First-principles data

1. SiO2 (space group Ia-3d): PET-OMAD-S (machine-learned potential) cell volume per atom 17.4 Å^3/atom; vs measured: SiO2 (P3221): volume = 12.56 Å³/atom (diffraction)
2. Sb16 Te3 (space group R-3m): r2SCAN+rVV10 nearest-neighbour spacing d(Sb–Sb) 2.92 angstrom, NN Sb–Te separation 3.01 angstrom
3. Cr1 Mn6 Ti5 (space group Immm), -1.5% axial strain in the [010] direction: r2SCAN largest Ti–ligand distance in the first coordination shell 2.946 angstrom, mean ε_trans 0.358 %
4. Ba2LuS3Br (space group P4/nmm): r2SCAN+rVV10 mean atoms-in-molecules (AIM) charge on Ba 1.53 e, mean atoms-in-molecules (AIM) charge on Lu 1.92 e, mean atoms-in-molecules (AIM) charge on S -1.39 e, mean atoms-in-molecules (AIM) charge on Br -0.82 e
5. Mn1 Ru1 Ta2 (space group P4/mmm): r2SCAN bulk modulus K 265 GPa
6. La1 Mn1 Si2 (space group Pnma): r2SCAN NN Mn–Si separation 2.44 angstrom, nearest-neighbour spacing d(Si–Si) 2.46 angstrom, NN La–Si separation 3.10 angstrom
7. Ge1 Mo2 O7 (space group P21): r2SCAN+rVV10 ρ 5.90 g cm⁻³, energy relative to the most stable decomposition products 76 meV atom⁻¹, cohesive energy 5.59 eV/atom, density of states at the Fermi level 0.12 per eV per atom
8. As1 P3 Si2 Zn2 (space group C2), temperature: 300 K: r2SCAN frequency at 50% cumulative lattice thermal conductivity for 100 nm grains 77 cm-1, frequency at 90% cumulative lattice thermal conductivity for 100 nm grains 186 cm-1